Calculated properties

LiFePO$_4$ (lithium iron(II) phosphate) (#62) (geometry: r2SCAN+U) was studied in PBEsol with its own U and V, where its calculated VBM–CBM gap equals 4.75 eV.
Sr3Pd7Si2 (R-3m) was studied in r2SCAN, where its calculated VBM–CBM gap equals 0.00 eV.
SnNa$_5$As$_3$ (#14) was studied in r2SCAN, where its calculated VBM–CBM gap equals 1.00 eV.
MgO (magnesium monoxide) (#225) was studied in HSE06, where its calculated VBM–CBM gap equals 6.61 eV. In experiments on it, the band gap is 7.7 eV (direct, optical).
Within r2SCAN, Zn$_5$Rh$_3$ (#139) is found to have a calculated VBM–CBM gap of 0.00 eV.
ZnAu$_2$(CN)$_8$·8H$_2$O (#2) was studied in HSE06, where its calculated VBM–CBM gap equals 5.55 eV.
Within HSE06, Zr$_3$Tl$_2$OF$_{12}$ (#166) is found to have a calculated VBM–CBM gap of 5.69 eV.
Sn$_2$ZrSc$_3$ (#115) was studied in HSE06, where its calculated VBM–CBM gap equals 0.00 eV.
Within HSE06, La<sub>2</sub>CuScSe<sub>5</sub> (Cmc2<sub>1</sub>) is found to have a calculated VBM–CBM gap of 0.88 eV.
Sr2Mg3Ag2 (C2/m) was studied in r2SCAN, where its calculated VBM–CBM gap equals 0.00 eV.
RhRuLa$_4$ (#14) was studied in r2SCAN, where its calculated VBM–CBM gap equals 0.00 eV.
Within GW (G0W0@r²SCAN), WZn$_3$N$_4$ (#121) is found to have a calculated VBM–CBM gap of 3.39 eV. As measured, WZn3N4 (Pmn21) has a band gap of 4.0 eV (powder, diffuse reflectance).
C$_4$H$_{10}$Co$_2$Cs$_2$O$_{12}$P$_4$ (#14) was studied in HSE06, where its calculated VBM–CBM gap equals 5.32 eV.
VOF$_3$ (vanadium trifluoride oxide) (#1) was studied in r²SCAN+rVV10, where its calculated VBM–CBM gap equals 3.39 eV.
V$_2$SrTeO$_8$ (#12) was studied in HSE06, where its calculated VBM–CBM gap equals 2.58 eV.
Within rev-vdW-DF2, Au$_2$RuO$_5$ (#107) is found to have a calculated VBM–CBM gap of 0.00 eV.